Calculations on Cs2Y2NpS6 (space group C2/m) with hybrid DFT (HSE06) yield a calculated band gap of 3.04 eV. With hybrid DFT (HSE06), we obtain for tetragonal europium hydride bromide (space group P4/nmm, no. 129) a calculated band gap of 2.48 eV. Calculations on Li2TaO3 (space group C2/c) with hybrid DFT (HSE06) yield a calculated band gap of 0.00 eV. With revM06, we obtain for monoclinic CaZrHf₂O₇ (space group C2, no. 5) (biaxially strained by +2% in the (001) plane, cell otherwise fixed) a calculated band gap of 7.57 eV. Calculations on tetragonal Zn₃P₂S₈ (space group P-4n2, no. 118) with HSE06+D3 yield a calculated band gap of 3.42 eV. When it is measured, the band gap is 3.12 eV (optical). With hybrid DFT (HSE06), we obtain for orthorhombic thallium pentasulfide (space group P2₁2₁2₁, no. 19) a calculated band gap of 2.40 eV. Measurements on Tl2S5 (phase not stated) find a band gap of 1.5 eV. With DFT-PBEsol, we obtain for BeZn3Se4 (space group P-43m) a calculated band gap of 1.86 eV. Calculations on rhombohedral MgPbF₆ (space group R-3, no. 148) (keeping the CdPbF₆ lattice) with optB88-vdW yield a calculated band gap of 2.28 eV.